Computed values

[revTPSS] hexagonal B12 Ga3 I1 K3 S12 Sm1 (P6322, #182): cell parameter a = 13.022 Å, c-axis length = 9.247 Å; vs experimental value: a = 12.921, c = 9.318 Å (293 K, diffraction)
[HSE06+D3] monoclinic S5 Te1 W2 Zr1 (Cm, #8): mean atomic volume = 21 Å³/atom
[DFT-r2SCAN] LiGd2RuO6 (P21/c): mass per unit volume = 7.47 g/cc, E_hull (compound itself excluded from the hull) = -19 meV/atom, cohesion energy = 5.97 eV atom⁻¹
[PET-OMAD-S (machine-learned potential)] tetragonal Bi1 Ga2 Sb1 (P-4m2, #115), 3/3 superlattice: mean atomic volume = 30 Å³/atom
[r2SCAN+rVV10 with HSE06 band edges] orthorhombic S4 Sn1 Sr2 (Ama2, #40), H interstitial defect, under the most favorable growth conditions for the defect: formation energy at the VBM for charge state +1 = -0.54 eV, formation energy at the VBM for charge state 0 = 2.16 eV, formation energy at the VBM for charge state -1 = 4.34 eV
[DFT-r2SCAN] CdAlRhO4 (P4122): avg. Bader vol. (Cd) = 16.0 Å3, avg. Bader vol. (Al) = 3.2 Å3, avg. Bader vol. (Rh) = 12.6 Å3, avg. Bader vol. (O) = 11.6 Å3
[DFT-r2SCAN] rhombohedral Br6 In1 Sr2 Tl1 (R3, #146): hole effective mass (harmonic mean over directions) = 8.126 mₑ
[DFT-r2SCAN] 1T-TiTe2 (P-3m1): rms electron velocity at the Fermi level = 4.54 10⁵ m/s, intraband plasma frequency for a-axis polarisation = 3.39 eV, Drude plasma frequency for E ∥ b = 3.39 eV, unscreened plasma frequency along c = 2.05 eV, average plasma frequency parallel to the layers calculated with r2SCAN = 3.39 eV
[HSE06 + SOC] β-PbO (Pbcm, #57), conduction-band electrons: thermopower at 300 K for a doping level of 1e+18 cm⁻³ = -484 uV/K, thermopower at 300 K for a doping level of 1e+19 cm⁻³ = -289 uV/K, thermopower at 300 K for a doping level of 1e+20 cm⁻³ = -118 uV/K, thermopower at 300 K for a doping level of 1e+21 cm⁻³ = -25 uV/K
[r2SCAN+U] triclinic Br8 Pb1 Tl2 U1 (P-1, #2): avg. Bader vol. (Tl) = 34.0 Å3, avg. Bader vol. (Pb) = 26.2 Å3, avg. Bader vol. (U) = 20.3 Å3, avg. Bader vol. (Br) = 41.2 Å3
[r2SCAN+rVV10] monoclinic C2H7O8PSr (P21/c, #14): pressure derivative of the band gap = -14.2 meV/GPa, computed volume deformation potential of the band gap aV = 0.59 eV, computed logarithmic volume derivative of the minimum direct bandgap = 0.23 eV, bulk modulus of elasticity = 41.6 GPa
[r2SCAN+U] Tl2CdCoF6 (P2/m): TN = 22 K, magnetic ordering temperature in the mean-field approximation = 52 K, Weiss temperature = -52 K, width of the magnon spectrum = 9.0 meV, maximum magnon propagation speed = 5.5 km/s, minimum spin-wave velocity = 2.0 km/s
[r2SCAN with HSE06 band edges] orthorhombic Ca1 F2 (Pnma, #62), substitutional Y impurity at the Ca site: (0/+1) defect level above the top of the valence band = 9.17 eV, (0/+1) defect level below the bottom of the conduction band = 0.85 eV, (-1/0) defect level above the top of the valence band = 9.44 eV, (-1/0) defect level below the bottom of the conduction band = 0.58 eV, (-2/-1) defect level above the top of the valence band = 9.83 eV, (-2/-1) defect level below the bottom of the conduction band = 0.19 eV
[DFT-r2SCAN] cubic Cu2 In1 Mn1 (Fm-3m, #225), (111) surface, Mn-terminated, with Cu beneath and, on the other side, Cu-terminated, with In beneath: mean surface energy γ = 1.47 J m⁻², mean direction-averaged surface stress (tensile positive) = 0.4 N/m
[r2SCAN+U] tetragonal Cu1 Ge2 O7 Ra2 (P-421m, #113): mean atomic volume = 17 Å³/atom
[PET-MAD-S 1.6 (machine-learned potential)] LiIn2BiSe2 (I-4m2): formation enthalpy = -0.7 eV atom⁻¹
[r2SCAN+U] triclinic Mg1 O6 V2 Zr1 (P1, #1): mean atomic volume = 11 Å³/atom
[HSE06+D3(BJ)] monoclinic C7H8S (P21, #4), +1.2% equibiaxial strain in (010): computed E_gap = 4.7 eV
[DFT-r2SCAN] monoclinic Ca1 Sc4 Se5 (C2/m, #12): luminous transmittance of a 10 nm thick film = 81 %, spectral width of the indefinite-permittivity range = 0.25 eV, absorptive part ε2 of the interband dielectric function averaged from 800 to 2500 nm = 26
[r2SCAN+rVV10] Pm-3m CoGa(110) on P-3m1 MgI2(0001): minimum distance across the interface d_min = 3.51 Å, potential step due to the interface dipole = 0.605 eV
[DFT-r2SCAN] orthorhombic Mo2 Ti1 V2 (Cmcm, #63): bulk modulus = 196 GPa
[r2SCAN + SOC] orthorhombic Ba2 N2 Si1 (Cmce, #64) (remark: The undoped crystal's own electrons and holes change the coefficient by 10 μV/K or more up to 10²⁰ per cm³ at 300 K, up to 10²⁰ at 600 K and up to 10²¹ at 900 K, and the second set's often at heavier doping and lower temperature too. Those values, of which some even have their sign reversed, hang on the overlap, and on giving electrons and holes the same relaxation time. r2SCAN can close a real gap): undoped electrical conductivity over relaxation time along the c axis at 300 K = 5.8 ×10¹⁸ per Ω m s, undoped electrical conductivity over relaxation time along the c axis at 600 K = 9.7 ×10¹⁸ per Ω m s, undoped electrical conductivity over relaxation time along the c axis at 900 K = 12 ×10¹⁸ per Ω m s
[DFT-r2SCAN] tetragonal Hf1 In5 Pd1 (P4/mmm, #123): plasma frequency = 4.84 eV, √⟨v_F²⟩ = 7.65 ×10⁵ m/s, electrical resistivity times electron MFP = 17.2 ×10⁻¹⁶ Ω m², ωp,min = 3.68 eV, largest principal value of ωp = 5.33 eV, ρ0λ along the best axis = 14.8 ×10⁻¹⁶ Ω m²
[DFT-HSE06] rhombohedral Ca1 Ga10 O16 (R3m, #160): computed SOC-corrected band gap = 3.71 eV